Crystal, Space group, Case, Method, Remark, Result, experimental value
monoclinic Rh6Ir4Ge (51-1) surface, "C2/m, #12", -, "PET-MAD, on a structure that it relaxed and DFT didn't", -, N adsorption energy from a machine-learned potential (structure relaxed with the same potential) -0.51 eV; O adsorption energy from a machine-learned potential (structure relaxed with the same potential) 0.28 eV; E_ads(N) − E_ads(O) (MLIP relaxation and energies) -0.79 eV, -
cubic RbW3, "Fm-3m, #225", -, PBEsol, -, average volume per atom 17.8 A^3/atom, -
tetragonal Ba2Ca2Sb2O, "I4/mmm, #139", -, r2SCAN+rVV10, -, calculated E_g (direct) 0.69 eV, -
monoclinic LiCu2O3, "C2/m, #12", -, r²SCAN, -, net magnetization 0.09 μB/atom, -
MoVC, P3m1, on the lattice of TaVC, r²SCAN, -, compression modulus 185 GPa, -
tetragonal Sc2GaN3, "I4/mmm, #139", "ε = -4.5% along [001], all other strain components zero", PBE, -, m_e* 0.25 m₀, -
rhombohedral Cd2STe, "R3m, #160", -, PET-OMAD-S (machine-learned potential), without LO-TO splitting, highest Γ-point phonon frequency 255 cm^-1, -
tetragonal AgCuZn2 (110) surface, "P4/mmm, #123", thickness t = 6.4 Å, PBE, doubtful, electronic DOS in a window of about ±0.2 eV centered on the Fermi energy 0.385 states/eV per atom, -
rhombohedral BaCu2Al, "R-3m, #166", -, r²SCAN, -, flat-surface solar absorptance 39 %; Q_LSP (−ε′/ε″) at 633 nm 0.97; reflectance (633 nm) 67 %; visible light transmittance of a film 10 nm thick 50 %, -
graphite (C), P63/mmc, "sheet, 2 layers", LDA, doubtful: the reference from which the result counts may be unsound, cleavage energy E_cl 0.13 J m-2, -
2H-GaS, -, -, r2SCAN+D4, -, smallest separation ΔE_min to the next band for near-edge hole states 0.97 eV; minimum eigenvalue of the hole effective-mass tensor 0.22 m₀; m_h* along the heaviest direction 2.54 m₀; VB1–VB2 splitting at the VBM 1.35 eV; average in-plane hole effective mass 2.54 m₀; energy separation between the CBM and the opposite-spin conduction band edge 0.00 eV, -
tetragonal TaMoW2, "P4/mmm, #123", -, PBEsol, -, ρ_0λ within the basal plane 10.06 10⁻¹⁶ Ω m²; ρλ figure of merit for c-axis transport 9.634 10⁻¹⁶ Ω m²; Poisson's ratio (Voigt–Reuss–Hill average) 0.305; longitudinal sound velocity v_l (polycrystalline) 5.206 km/s; polycrystalline shear wave velocity 2.757 km/s; Debye temperature (elastic) 364.1 K, -
orthorhombic AgCuF8, "Imm2, #44", -, PBE, -, net magnetization 0.00 μB/atom, -
Li2HgGeSe4, Pmn21, -, HSE06, -, calculated E_g (direct) 2.02 eV; calculated band gap including spin-orbit coupling 1.90 eV, band gap 2.27 eV (orthorhombic)
tetragonal GdCoGe3, "I4mm, #107", -, r²SCAN, -, average volume per atom 17.6 A^3/atom, -
orthorhombic Na6TiSi2O9, "Cmc2_1, #36", -, HSE06, -, calculated energy gap 5.69 eV, -
PbAs2O6, P-31m, -, r²SCAN, -, high-frequency dielectric constant ε_∞ 4.12; lowest optical phonon frequency at Γ 82 cm^-1; max. Gamma-point phonon frequency (incl. LO/TO splitting) 756 cm^-1, -
tetragonal WHfSi, "I4mm, #107", -, r²SCAN, -, electronic DOS in a window of about ±0.2 eV centered on the Fermi energy 0.371 states/eV per atom; ⟨v_F⟩ 4.481 10⁵ m/s; Drude plasma energy ħω_p averaged over directions 3.628 eV; in-plane Drude plasma frequency 3.613 eV; c-axis Drude plasma frequency 3.657 eV; (ρλ)_avg over directions 21.05 10⁻¹⁶ Ω m², -
tetragonal HfO2, -, "point defect Cu_i^{0}, 24 atoms/cell", PBEsol, "doubtful: the moment doesn't fit the electron count, so bands are partly filled on this k-mesh", net spin magnetic moment per cell 0.524 μB; largest on-site spin moment 0.097 μB, -
TlCuBr2, I-42d, -, r2SCAN+rVV10, -, average volume per atom 26.7 A^3/atom, -
monoclinic Zn2H3(BF4), "Cm, #8", -, a fit to the RPA's screening (on r2SCAN's bands), -, range-separation parameter 1.29 Å⁻¹, -
tetragonal LaC2, -, biaxially strained by +1% in the (001) plane, PBEsol, -, ρ_0λ within the basal plane 14.46 10⁻¹⁶ Ω m²; ρλ figure of merit for c-axis transport 9.657 10⁻¹⁶ Ω m²; strain energy 2.298 meV/atom; mean biaxial stress (tension positive) 2.175 GPa, -
cubic V6IrGa, "Pm-3, #200", -, r²SCAN, -, electrical resistivity at 300 K 78.3 μΩ cm, -
zinc blende AlP, -, -, B3LYP, -, calculated smallest valence-to-conduction band gap at the same k-point 4.803 eV, "smallest direct gap 3.58 eV (zincblende, 300 K)"
rhombohedral Li4CaP2, "R-3m, #166", -, HSE06, -, average volume per atom 16.4 A^3/atom, -
orthorhombic Sr2CrO3, "Immm, #71", -, r2SCAN+U, -, ρ_calc 5.13 g/cm^3, -
orthorhombic Nb2SeSI2, "Imm2, #44", -, G0W0@r2SCAN, -, G0W0-corrected r2SCAN minimum direct band gap 0.88 eV; difference between the direct and fundamental band gaps (G0W0 from r2SCAN) 0.00 eV, -
monoclinic Tl2Cu2HfO4, "C2/m, #12", -, r2SCAN+rVV10, -, ρ_calc 9.17 g/cm^3; cohesive energy per atom 5.09 eV atom⁻¹, -
trigonal MgBr2, "P-3m1, #164", -, optB86b-vdW, -, formation energy -1.55 eV atom⁻¹, "formation enthalpy -524.2 kJ/mol (powder, 298 K, solution calorimetry)"
wurtzite BP, "P6_3mc, #186", at 8 gigapascals, PBEsol, -, elastic stiffness c13 46.46 GPa; elastic stiffness c33 520.0 GPa; elastic stiffness c44 138.2 GPa; Poisson's ratio (Voigt–Reuss–Hill average) 0.164; longitudinal sound velocity v_l (polycrystalline) 11.70 km/s; polycrystalline shear wave velocity 7.420 km/s, BP (F-43m) at ambient pressure: Poisson's ratio 0.19
trigonal MgAlTe2Br, "P3m1, #156", -, "a calculation of masses (PBEsol's bands fitted to HSE06's, with spin-orbit coupling)", -, assured DOS mass m_d* for electrons from HSE06 1.87 m₀, -
SrHgTi2O6, P42/nmc, "gap: HSE06, wavelength: 589, thickness: 500", "an independent-particle absorption spectrum with spin-orbit coupling (r2SCAN, with HSE06's shift)", -, calculated SOC-included offset of the absorption edge above E_g 0.13 eV; index of refraction at λ = 589 nm with spin–orbit interaction 2.56; birefringence Δn at 589 nm including spin-orbit coupling 0.051, -